First-principles data

DFT-HSE06 run on Ga2Cu2Se3S (No. 5) finished: calculated min. direct gap = 1.54 eV, calculated fundamental gap including spin–orbit effects = 1.53 eV [expt.: CuGaS0.5Se1.5 (alloy, I-42d): band gap 1.87 eV (experimental value quoted from Samanta)]
DFT-r2SCAN run on HoNaP4O12 (No. 14) (remark: 4f levels left out) finished: E_above_hull = 0.0 meV atom⁻¹, calculated density = 3.73 g/cm3
DFT-r2SCAN run on antiperovskite BiMg3N finished: E_above_hull = 0.0 meV atom⁻¹, cohesive energy E_c = 3.08 eV per atom, calculated density = 5.79 g/cm3, heat of formation with spin-orbit effects included = -0.618 eV per atom
DFT-r2SCAN run on Pd25Ge9(10-10) (No. 147), terminated by Pd over Pd and Pd4Ge3 finished: isotropic surface stress f (tensile positive) = 2.1 N/m
r²SCAN+rVV10 run on PaTl2NaSe4 (No. 10) finished: energy separation between the two highest valence bands = 0.66 eV
r²SCAN+rVV10 with HSE06 band edges run on monoclinic magnesium tungstate (010) on a tetragonal copper indium sulfide (101) substrate, fit 2 finished: VBM of MgWO4 relative to CuInS2 = -2.44 eV, CBM of MgWO4 relative to CuInS2 = 1.19 eV
AK13 run on CaRb2F2I2 (No. 139) finished: harmonic mean of the directional hole effective masses = 1.869 m0
DFT-r2SCAN run on Cr2AgSe4 (No. 166) finished: V/N = 22.6 Å³/atom
DFT-PBEsol run on LaSnN (P4/nmm), on the lattice of LaSnO finished: D(E) averaged from about 0.2 eV below to about 0.2 eV above E_F = 0.851 states/eV per atom, ħω_p (directional average) = 4.094 eV, in-plane Drude plasma frequency = 4.836 eV, product of resistivity and electron mean free path, averaged over directions = 13.31 10⁻¹⁶ Ω m², in-plane ρ_0 × λ (⊥ c) = 9.767 10⁻¹⁶ Ω m²
DFT-r2SCAN run on AgF3 (No. 62), at 300 kelvin finished: κ_L ∥ a (within one 100 nm grain) = 4.2 W m⁻¹ K⁻¹, phonon thermal conductivity in the b direction inside one 100 nm grain = 3.6 W m⁻¹ K⁻¹, single-grain lattice thermal conductivity κ_l (c axis, 100 nm grain) = 3.5 W m⁻¹ K⁻¹
r²SCAN+rVV10 shifted to the HSE06 gap run on AuTlCl2 (No. 166) finished: real part of the refractive index at 589 nm with the electric field perpendicular to c = 2.01, n (E ∥ c, λ = 589 nm) = 2.29
DFT-r2SCAN run on HfTaC2 (R-3m) finished: calculated fundamental gap including spin–orbit effects = 0.00 eV
DFT-r2SCAN run on Ga4CoMg (No. 51) finished: σ_abs/V for a small spherical nanoparticle in water at λ = 400–700 nm = 8.1 μm²/μm³, σ_abs/V for a small spherical nanoparticle in water at λ = 700–1350 nm = 3.2 μm²/μm³
DFT-HSE06 run on PdRhYCa (No. 216), neutral Ca vacancy defect (VCa), 32-atom supercell, referenced to the pure elements (remark: doubtful: it includes the strain energy of another functional's geometry) finished: defect formation energy = 2.57 eV
r²SCAN+rVV10 run on V3Ti2P5 (No. 166) finished: net spin moment = 0.00 μB per atom
r²SCAN+U run on MoHfO4 (No. 12), temperature: 300 (remark: without scattering by spins) finished: phonon thermal conductivity κ_ph in the direction where it is highest, from the Boltzmann equation with r2SCAN+U at 300 K = 35.45 W m⁻¹ K⁻¹, average κ_L at 300 K without isotope scattering (r2SCAN+U, phonon BTE) = 24.74 W m⁻¹ K⁻¹, lattice thermal conductivity along the a axis at 300 K from the Boltzmann transport equation with r2SCAN+U = 17.53 W m⁻¹ K⁻¹, lattice thermal conductivity along the b axis at 300 K (BTE, r2SCAN+U) = 20.21 W m⁻¹ K⁻¹, lattice thermal conductivity along the c axis at 300 K (BTE, r2SCAN+U) = 35.01 W m⁻¹ K⁻¹
r²SCAN+U+rVV10 shifted to the HSE06 gap run on MnHgCl4 (No. 166) finished: refractive index extrapolated to infinite wavelength = 1.93, high-frequency dielectric constant = 3.72, n(589 nm) = 1.97, Δn(λ → ∞) = 0.038, refractive-index anisotropy at 589 nm = 0.040, Abbe number (ν_d) = 27
DFT-r2SCAN run on BeCu2GeS4 (No. 121) finished: direction-averaged coefficient of linear thermal expansion (CLTE) at 300 K = 9.6 ppm/K, linear thermal expansivity α averaged over the range 300–1000 K = 11.0 ppm/K, α_L (full QHA, 300 K) = 10.0 ppm/K, mode-averaged Grüneisen parameter ⟨γ⟩ at T = 300 K = 1.19, thermal pressure coefficient at 300 K = 2.5 MPa/K, ΔV_ZP/V_static = 0.75 % of volume
r²SCAN+rVV10 run on silver(111)/lead fluoride (111) interface finished: vertical distance across the interface = 2.46 Å
DFT-HSE06 run on beta-Ga2O3 (C2/m), S on O's site next to Zr on Ga's site finished: (+1/+3) thermodynamic transition level above the valence band edge = 1.29 eV, (+1/+3) thermodynamic transition level below the conduction band edge = 2.89 eV
DFT-r2SCAN run on BaVN2 (Cmce), at 300 K finished: κ_L ∥ a (within one 100 nm grain) = 3.5 W m⁻¹ K⁻¹, phonon thermal conductivity in the b direction inside one 100 nm grain = 1.4 W m⁻¹ K⁻¹, single-grain lattice thermal conductivity κ_l (c axis, 100 nm grain) = 3.7 W m⁻¹ K⁻¹
WC run on Zn2Ag2Y (No. 139), biaxially strained by -2.4% in the (110) plane finished: V/N = 18.2 Å³/atom
DFT-r2SCAN run on Pd2Zr3Hf(1 1 0) (No. 99), 9.3-Å-thick slab finished: D(E) averaged from about 0.2 eV below to about 0.2 eV above E_F = 0.838 states/eV per atom
DFT-r2SCAN run on AgNd3SiS7 (No. 173) finished: ΔE_f = -1.76 eV per atom